{"formula": "TaW₃Se₆Te₂", "sg": "P-6m2", "xc": "DFT (LDA)", "remark": "doubtful: it includes the strain energy of another functional's geometry", "ΔHf [eV per atom]": -0.41}
{"formula": "RaInP", "sg": "Pnma", "xc": "r2SCAN+rVV10", "ΔHf [eV per atom]": -0.86}
{"formula": "Mo₃Zn₃C", "sg": "Fd-3m", "xc": "DFT-r2SCAN", "ΔHf [eV per atom]": -0.12}
{"formula": "BaRh₃Ge₂", "sg": "P6/mmm", "xc": "PET-OMAD-S (machine-learned potential)", "ΔHf [eV per atom]": -0.68}
{"formula": "UCoAl", "sg": "P-62m", "xc": "DFT-r2SCAN", "ΔHf [eV per atom]": -0.29}
{"formula": "TiV₂ZnC₂", "sg": "P6₃/mmc", "xc": "DFT-r2SCAN", "ΔHf [eV per atom]": -0.61}
{"formula": "Au₃SnSb₂", "sg": "I4/mmm", "xc": "DFT-HSE06", "remark": "doubtful: it includes the strain energy of another functional's geometry", "ΔHf [eV per atom]": -0.03}
{"formula": "LiGdF4", "sg": "I41/a", "xc": "r2SCAN+D4", "ΔHf [eV per atom]": -4.02}
{"formula": "α-BeH₂", "xc": "SCAN", "ΔHf [eV per atom]": -0.12, "experimental value": "BeH2 (amorphous): formation enthalpy = -19 kJ/mol"}
{"formula": "Au₂Zn₃", "sg": "Cmcm", "xc": "r2SCAN+rVV10", "ΔHf [eV per atom]": -0.21}
{"formula": "IrRhP₂S₂", "sg": "P2₁", "xc": "WC", "remark": "doubtful: it includes the strain energy of another functional's geometry", "ΔHf [eV per atom]": -0.84}
{"formula": "K₂Ca₂NpO₆", "sg": "C2/m", "xc": "r2SCAN+U", "ΔHf [eV per atom]": -2.87}
{"formula": "Fe₄Rh", "sg": "R-3m", "xc": "DFT-r2SCAN", "ΔHf [eV per atom]": -0.12}
{"formula": "Fe₂TaSn", "sg": "Fm-3m", "xc": "DFT-r2SCAN", "ΔHf [eV per atom]": -0.01}
{"formula": "Cu₇MgGe₈O₂₄", "sg": "P2/m", "xc": "DFT-r2SCAN", "ΔHf [eV per atom]": -1.48}
{"formula": "BaPbSc4O8", "sg": "Pm", "xc": "DFT-r2SCAN", "ΔHf [eV per atom]": -3.19}
{"formula": "Y₁₁AgNb₃ReO₂₈", "sg": "P1", "xc": "DFT-HSE06", "ΔHf [eV per atom]": -3.18}
{"formula": "monoclinic GaTe", "xc": "vdW-DF-cx", "ΔHf [eV per atom]": -0.31, "experimental value": "formation enthalpy = -78 kJ/mol (298 K, calorimetry)"}
{"formula": "Co2Ti3Nb(PO4)6", "sg": "R3", "xc": "r2SCAN+U", "ΔHf [eV per atom]": -2.61}
{"formula": "Rb₄KU₃O₁₂", "sg": "Im-3m", "xc": "DFT-r2SCAN", "ΔHf [eV per atom]": -2.81}
{"formula": "Pt2CuZn", "sg": "I4/mmm", "xc": "TM", "ΔHf [eV per atom]": -0.37}
{"formula": "CdZnSe (Cd fraction 0.75)", "sg": "P6₃mc", "case": "random solid solution", "xc": "r2SCAN+rVV10", "ΔHf [eV per atom]": -0.74}
{"formula": "BaBiZnF7", "sg": "P21/c", "xc": "DFT-r2SCAN", "ΔHf [eV per atom]": -3.08}
{"formula": "YRh2", "sg": "Fd-3m", "xc": "PET-OMat (a learned potential that was trained on PBE), at its own relaxed structure and not DFT's", "ΔHf [eV per atom]": -0.74, "experimental value": "formation enthalpy = -0.678 eV per atom (by direct-synthesis calorimetry)"}
{"formula": "C₆H₁₁N₉O₁₀", "sg": "P2₁", "xc": "r2SCAN+rVV10", "ΔHf [eV per atom]": -0.22}
{"formula": "Ni₃(PO₄)₂", "sg": "P2₁/c", "xc": "r2SCAN+U", "ΔHf [eV per atom]": -1.95}
{"formula": "UPd₂Si₂", "sg": "I4/mmm", "xc": "DFT-r2SCAN", "ΔHf [eV per atom]": -0.74}
{"formula": "Sn6S5Te", "sg": "C2/m", "xc": "DFT-r2SCAN", "ΔHf [eV per atom]": -0.37}
{"formula": "CsLiHfSe₃", "sg": "P2₁/m", "xc": "r2SCAN+rVV10", "ΔHf [eV per atom]": -1.57}
{"formula": "ordered AlP₀.₇₅As₀.₂₅", "sg": "Pmm2", "xc": "DFT-r2SCAN", "ΔHf [eV per atom]": -0.72}
{"formula": "PtAg", "sg": "P-3m1", "xc": "N12", "remark": "doubtful: it includes the strain energy of another functional's geometry", "ΔHf [eV per atom]": 0.00}
{"formula": "SrTiNb2N5", "sg": "P4/nbm", "xc": "DFT-r2SCAN", "ΔHf [eV per atom]": -1.25}